[r2SCAN+rVV10] hexagonal ReB2 [P63/mmc], (21-30) surface: surface energy = 4.12 J/m2
[DFT (r2SCAN)] NaLi2As [I-4m2, no. 119]: calculated band gap = 1.61 eV
[rSCAN] Sc2AlN3 [P3m1, no. 156]: mean electron effective mass = 1.62 m_e
[DFT (r2SCAN)] FeN [Pm-3m]: volume = 9.2 Å³/atom; vs measured: FeN (F-43m): volume = 9.99 Å³/atom (diffraction)
[DFT (r2SCAN)] LiFe2Si [Pmmn, no. 59]: density = 5.21 g/cm³, cohesive energy = 4.00 eV/atom, states at Fermi level = 0.426 per eV per atom
[DFT (r2SCAN)] CaPd2Ga [Fm-3m, no. 225]: density = 7.71 g/cm³, cohesive energy = 3.89 eV/atom, states at Fermi level = 0.489 per eV per atom
[HSE06+D3] CaZn2P2 [P-3m1, no. 164]: volume = 18.3 Å³/atom; vs measured: volume = 19.31 Å³/atom (diffraction)
[DFT (r2SCAN)] Y7In3C2 [Cmmm, no. 65]: density = 5.65 g/cm³, energy above competing phases = 44 meV/atom, cohesive energy = 4.91 eV/atom, states at Fermi level = 0.60 per eV per atom
[r2SCAN+rVV10] PtI3Cl [Cc, no. 9]: density = 6.27 g/cm³, cohesive energy = 2.64 eV/atom
[DFT (r2SCAN)] GaAlP2 [P-4m2, no. 115], +1% (001) biaxial strain: hole mass (harmonic mean over directions) = 0.314 m_e, energy relative to the unstrained cell = 1.726 meV/atom, mean in-plane stress, positive in tension = 1.392 GPa
[DFT (r2SCAN)] Cu3Ga3Se4Br4 [P-4, no. 81]: net magnetic moment = 0.00 μB/atom
[DFT-PBE] CrB (chromium monoboride) [Cmcm, no. 63], (010) slab, spin-restricted: work function = 4.17 eV; vs measured: CrB (Cmcm): work function = 3.03 eV (298 K)